DFT results

| Crystal | Space group | Case | Method | Result | lab value |
|---|---|---|---|---|---|
| La2Sn2O5 | P21/m | - | r²SCAN+rVV10 | atomic volume 17.6 Å^3/atom | - |
| Ta5N6(0001) on top of MoSi2(110) | - | - | r²SCAN+rVV10 | W_sep 2.63 J m-2; minimum atom–atom distance between film and substrate 2.59 angstrom; Φ(Ta5N6) − Φ(MoSi2) -0.21 eV | - |
| RuIrGa2 | Fm-3m | - | r²SCAN | theoretical bandgap 0.00 eV | - |
| monoclinic Al2CuPt2Ti(110) slab | P2/m, monoclinic | 7.5 Å thick film | r²SCAN | γ_surf 1.23 J m-2 | - |
| In7S10 | R32 | - | r²SCAN+rVV10 | energy above hull (E_hull) 64 meV/atom; E_coh 3.60 eV per atom; D_calc 4.18 g/cc | - |
| orthorhombic NiPd2Fe3 | Imma, orthorhombic | ε_biax = +1.6% in the (001) plane | GGA-PBEsol | atomic volume 12.6 Å^3/atom | - |
| tetragonal NbAs | I41md, tetragonal | ε_[110] = -0.75%, uniaxial | GGA-PBEsol | atomic volume 17.1 Å^3/atom | unstrained NbAs (I41md): volume 17.39 Å³/atom (diffraction) |
| orthorhombic NiHoO3 | Pnma, orthorhombic | - | r²SCAN+U | mean net atomic charge of Ho from Bader analysis 2.21 e; mean net atomic charge of Ni from Bader analysis 1.43 e; mean net atomic charge of O from Bader analysis -1.21 e | - |